Calculated properties

hexagonal Pd1 Sn1 Zr1 (P6₃mc, #186) | PBEsol+DMFT | electronic heat capacity coefficient 2.034 mJ/(mol K²)
monoclinic Fe4 La1 Ni5 Y2 (C2, #5) | PBEsol+DMFT | electronic heat capacity coefficient 244.7 mJ/(mol K²)
TaRh2 (Immm) | PBEsol+DMFT | electronic heat capacity coefficient 7.530 mJ/(mol K²)
rhombohedral Co1 Fe1 Sb2 Ti2 (R3m, #160) | PBEsol+DMFT | electronic heat capacity coefficient 35.778 mJ/(mol K²)
CoIrAl6 (Cm) | PBEsol+DMFT | electronic heat capacity coefficient 28.864 mJ/(mol K²)
RhCo4 (I4/mmm), (101) surface, 10.1 Å film | PBEsol+DMFT | electronic heat capacity coefficient 78.40 mJ/(mol K²)
ScPtNiIn (I-4m2) | PBEsol+DMFT | electronic heat capacity coefficient 6.348 mJ/(mol K²)
orthorhombic Co1 Hf1 Si1(001) surface (Pnma, #62), film 3.5 angstroms in thickness | PBEsol+DMFT | electronic heat capacity coefficient 6.858 mJ/(mol K²)
tetragonal C2 Co4 Cu1 Fe1 Sc2 (I4/mmm, #139), 2 GPa | PBEsol+DMFT | electronic heat capacity coefficient 22.46 mJ/(mol K²)
tetragonal Al1 In1 V1 Zr1 (P4mm, #99) | PBEsol+DMFT | electronic heat capacity coefficient 8.664 mJ/(mol K²)
Nb3B4 (Immm) | PBEsol+DMFT | electronic heat capacity coefficient 5.187 mJ/(mol K²)
tetragonal As1 Nb1 Zr1 (I4/mmm, #139) | PBEsol+DMFT | electronic heat capacity coefficient 3.924 mJ/(mol K²)
tetragonal Ir3 Sn1 V2 (P4/mmm, #123) | PBEsol+DMFT | electronic heat capacity coefficient 15.426 mJ/(mol K²)
rhombohedral Al1 Mo3 Ta1 W3 (R3, #146) | PBEsol+DMFT | electronic heat capacity coefficient 18.088 mJ/(mol K²)
Ru3Ga (Fm-3m) | PBEsol+DMFT | electronic heat capacity coefficient 27.992 mJ/(mol K²)
rhombohedral Co1 Ir3 Ta2 (R-3m, #166) | PBEsol+DMFT | electronic heat capacity coefficient 22.578 mJ/(mol K²)
rhombohedral Co2 Ni3 Pt1 (R-3m, #166) | PBEsol+DMFT | electronic heat capacity coefficient 128.04 mJ/(mol K²)
orthorhombic B4 V1 W1 (Pmmm, #47), SL with (m, n) = (1, 1) | PBEsol+DMFT | electronic heat capacity coefficient 7.674 mJ/(mol K²)
tetragonal Ba1 Co1 P2 V1 (I-4m2, #119), 1.5 GPa | PBEsol+DMFT | electronic heat capacity coefficient 23.400 mJ/(mol K²)
rhombohedral Ga1 Ru1 Sr2 (R3m, #160), +1.5% (0001) biaxial strain | PBEsol+DMFT | electronic heat capacity coefficient 10.664 mJ/(mol K²)
tetragonal C1 Co2 Ru1 Sc1 (P4/mmm, #123) | PBEsol+DMFT | electronic heat capacity coefficient 16.225 mJ/(mol K²)
rhombohedral Ca2 Pd9 Sr1 (R-3m, #166) | PBEsol+DMFT | electronic heat capacity coefficient 32.65 mJ/(mol K²)
TiNiCo4 (F-43m), on the lattice of TiIrCo4 | PBEsol+DMFT | electronic heat capacity coefficient 85.20 mJ/(mol K²)
Co2Pt2Ni3 (I4/mmm), (001) surface, 12.2 Å film | PBEsol+DMFT | electronic heat capacity coefficient 185.57 mJ/(mol K²)
tetragonal Al3 Co6 Hf2 Mo1 (P4/mmm, #123), +3.6% (001) biaxial strain | PBEsol+DMFT | electronic heat capacity coefficient 52.10 mJ/(mol K²)
tetragonal Mo2 Ru1 W3 (P4/mmm, #123) | PBEsol+DMFT | electronic heat capacity coefficient 19.152 mJ/(mol K²)
tetragonal Ca1 Cu1 O2 (P4/mmm, #123), [110] axis strained uniaxially by +0.75% | PBEsol+DMFT | electronic heat capacity coefficient 3.900 mJ/(mol K²)
hexagonal N3 Nb2 Ta1 (P6₃mc, #186) | PBEsol+DMFT | electronic heat capacity coefficient 3.630 mJ/(mol K²)
Ti2AlN (P63/mmc) | PBEsol+DMFT | electronic heat capacity coefficient 5.608 mJ/(mol K²); vs experiment: Sommerfeld coefficient = 5.92 mJ/(mol K²) (MAX phase, low-temperature heat capacity)
Nb5CN4 (P-6m2) | PBEsol+DMFT | electronic heat capacity coefficient 8.02 mJ/(mol K²)
hexagonal FeGe (P6/mmm, #191), [0001] axis strained uniaxially by -1.5% | PBEsol+DMFT | electronic heat capacity coefficient 47.20 mJ/(mol K²); vs experiment: FeGe (P213): Sommerfeld coefficient = 10.6 mJ/(mol K²) (at low temperatures, from the heat capacity, on single crystals)
tetragonal Al1 Mn1 Re1 (I4mm, #107) | PBEsol+DMFT | electronic heat capacity coefficient 6.045 mJ/(mol K²)